cubic cadmium telluride (110) deposited on cubic copper tantalum selenide (110) by r2SCAN+rVV10 -> work of separation 0.53 J/m², shortest distance across 2.46 Å, interface dipole 0.22 eV
Co2Fe (C2/c), +2.4% uniaxial strain along [010], other dimensions held by vdW-DF2 -> net moment 1.89 μB/atom
amorphous Zn55In37Sn8 oxide by r2SCAN+rVV10 (remark: a learned potential made the glass) -> density 6.189 g/cm³, Young's modulus 104.040 GPa, mean coordination of the cations 4.843, mean bond length 2.067 Å, formation energy -1.650 eV/atom
ZrVSe4 (C2/m) by r2SCAN+rVV10 -> site moments (Zr) 0.03 μB, site moments (V) 1.38 μB
sodium hafnate (Pnma), partner: Au(111), face: (0 1 1) by r2SCAN+rVV10 -> work of adhesion to Au(111) by r2SCAN+rVV10 0.58 J/m², wetting ratio with Au(111) by r2SCAN+rVV10 0.24, energy of the interface with Au(111) by r2SCAN+rVV10 1.29 J/m²
monoclinic hafnium oxide, Al–In complex (Al$_{\mathrm{Hf}}$–In$_{\mathrm{Hf}}$) by r2SCAN meta-GGA (remark: the host may rearrange around Al_Hf–In_Hf(+1); a lower state of Al_Hf–In_Hf(+1) may be missing; the host may rearrange around Al_Hf–In_Hf(0)) -> transition level above valence band (+1/0) -0.42 eV
trirutile cobalt tantalate by r2SCAN+D4 -> lattice constant a 4.738 Å, lattice constant c 9.110 Å; vs measured: a = 4.736, c = 9.171 Å (powder, neutron diffraction)
CaCd$_2$P$_2$ (P$\bar{3}$m1) by AFQMC on cohesion (against r2SCAN) -> correction by AFQMC to the cohesive energy -0.09 eV per atom